Computed values

When NbTe4V (No. 10) is calculated with r2SCAN+rVV10, the modulus of the V atomic spin moment with SO coupling is 1.78 μB.
We ran r2SCAN + SOC on K4PdP2S8 (P-1) and found that its undoped Seebeck coefficient at 900 K is -311 μV K⁻¹.
We ran r²SCAN on La6PtRhRu2 (No. 146) and found that its orbital-resolved DOS at E_F for La 5d (eV⁻¹ per La atom) is 0.49, its orbital-resolved DOS at E_F for La 4f (eV⁻¹ per La atom) is 0.054, its orbital-resolved DOS at E_F for Ru 4d (eV⁻¹ per Ru atom) is 0.24, its orbital-resolved DOS at E_F for Rh 4d (eV⁻¹ per Rh atom) is 0.12 and its orbital-resolved DOS at E_F for Pt 5d (eV⁻¹ per Pt atom) is 0.072.
We ran r²SCAN on GaIr2Ti8 (No. 12) and found that its Bader volume averaged over Ti sites is 12.7 Å³, its Bader volume averaged over Ir sites is 25.3 Å³ and its Bader volume averaged over Ga sites is 21.9 Å³.
We ran r²SCAN on a neutral silicon-site vacancy (V_Si) in liberite (lithium beryllium silicate) (Si-rich conditions) and found that its defect formation enthalpy ΔH_f is 14.0 eV.
When F on Se's site in Sc2Se3 (Fddd) (site 32h at 0.12 0.37 0.21, in the growth that favours it most) is calculated with r2SCAN with HSE06 band edges (remark: further charges may be stable), the formation energy at the VBM for charge state +1 is -0.23 eV and the formation energy at the VBM for charge state 0 is 1.21 eV.
When Sr4Mg3Al5 (P63/mmc) is calculated with r²SCAN, the density of states at the Fermi level is 0.42 per eV per atom.
We ran r²SCAN on CaLa2RhY (No. 123) and found that its small-sphere absorption in water over the 400–700 nm range is 25 μm²/μm³ and its small-sphere absorption in water over the 700–1350 nm range is 7.2 μm²/μm³.
We ran r²SCAN on AgGa12Y3 (No. 123) and found that its density of states at the Fermi level is 0.31 per eV per atom.
When GaAl4N5 (I4/m) (at 16 GPa) is calculated with r2SCAN+D4, the volume is 8 Å³/atom.
When a-B–C–N–H (68 at.% B, 11 at.% C, 9 at.% N and 12 at.% H, density 2.025 g/cm³) is calculated with r2SCAN+rVV10 (remark: a learned potential made the glass), the Young's modulus is 219.405 GPa, the average coordination number is 4.786, the average bond length d_avg is 1.717 Å, the formation energy is 0.024 eV/atom and the pressure P is -3.780 GPa.
We ran HSE06 on a vacancy of O next to a vacancy of O in HfSiO4 (I41/amd) and found that its E_b (V_O′′ + V_O′′ ⇌ (V_O–V_O)′′′′, positive if bound) is -0.12 eV.
In experiments on C2HgN2S2 (C2/m) at ambient pressure, the volume is 20.12 Å³/atom (diffraction). When C2HgN2S2 (No. 12) (under 0.5 GPa) is calculated with HSE06+D3, the volume is 20 Å³/atom.
We ran r2SCAN+rVV10 on Ca3DySb3 (No. 9) and found that its splitting of the top two valence bands is 0.00 eV.
We ran r2SCAN with HSE06 band edges on V on Ca's site in Ca3AsN (Pnma) (site 4c at 0.01 0.25 0.04, in the growth that favours it most) and found that its E_form (E_F at midgap) is 1.45 eV.
When a-Al0.61Si0.34B0.05OxNy (N/(N+O) = 0.42) is calculated with r²SCAN (remark: a learned potential made the glass), the static dielectric constant ε_0 is 8.087.
When SrAu2Al5 (Immm) is calculated with r²SCAN, the reflectivity for light of wavelength 450 nm is 64 %, the reflectivity for light of wavelength 550 nm is 59 %, the reflectivity for light of wavelength 633 nm is 55 % and the reflectivity for light of wavelength 650 nm is 55 %.
When hydrogen at an interstitial site (H_i) in Nb2PS10 (No. 18) (at the chemical potential limit most favorable to the defect) is calculated with r2SCAN+rVV10 with HSE06 band edges (remark: further charges may be stable), the E_form (E_F at midgap) is 0.46 eV.
When BaCo2O8P2 (No. 147) is calculated with r2SCAN+U and HSE06, the highest longitudinal-optic (LO) polar mode frequency is 1273 cm^-1.
When AlCu2Pd (No. 216) is calculated with r²SCAN, the reflectivity for light of wavelength 450 nm is 50 %, the reflectivity for light of wavelength 550 nm is 61 %, the reflectivity for light of wavelength 633 nm is 87 % and the reflectivity for light of wavelength 650 nm is 91 %.
When nitrogen incorporated on the selenium sublattice (N_Se) in orthorhombic lithium selenoindate (4a (0.08, 0.63, 0.38), allowed μ_i giving the lowest defect ΔH_f) is calculated with r2SCAN+rVV10 with HSE06 band edges, the E_form (E_F at midgap) is 2.53 eV.
We ran HSE06 on AlN4ScY2 (No. 119) and found that its calculated band gap is 1.5 eV.
We ran optB88-vdW on Bi4CdSr4Zn (No. 8) and found that its volume is 35 Å³/atom.
When tellurium incorporated on the silicon site (Te_Si) in a-O0.4545Si0.3636N0.1818 is calculated with HSE06 (remark: this method missed its lab check in oxides; a learned potential made the glass; HSE06 spreads holes too much in silica; only 3 of 6 sites gave a value), the σ of the vertical level E − E_V over sites, q = +1 → 0 is 0.10 eV.
When AgCuS4Sn2 (No. 42) is calculated with r²SCAN, the calculated band gap is 0.0 eV.
When NaO3 (P21) (at 10 GPa) is calculated with HSE06 (remark: doubtful: the cells may differ in a second way, such as a distortion that only some of them made, so their differences needn't come from the stated change), the DOS near E_F (about ±0.2 eV) is 0.306 states/eV per atom.
When orthorhombic caesium lead chloride (No. 62) is calculated with r2SCAN and r2SCAN+rVV10, the highest longitudinal-optic (LO) polar mode frequency is 221 cm^-1.
We ran r²SCAN on Ru2Al9 (P21/c) and found that its resistivity–mean free path product along the worst axis is 31.5 ×10⁻¹⁶ Ω m².
We ran r²SCAN on Cr5MoSi2 (No. 115) and found that its magnetization M is 0.0 Bohr magnetons per atom.
When Nb5Ta2Ti5 (No. 12) is calculated with r²SCAN, the Ti 3d electron count per atom (filled states) is 2.8, the centroid of the occupied Ti 3d PDOS (E_F = 0) is -1.25 eV, the Ta 5d electron count per atom (filled states) is 4.1, the centroid of the occupied Ta 5d PDOS (E_F = 0) is -1.65 eV, the Nb 4d electron count per atom (filled states) is 4.4 and the centroid of the occupied Nb 4d PDOS (E_F = 0) is -1.55 eV.
When KCuAl2Te4 (C2/c) is calculated with r²SCAN, the E_form is -0.6 eV/atom.
We ran PBEsol on SbSc4SeTe2 (No. 139) and found that its volume is 23 Å³/atom.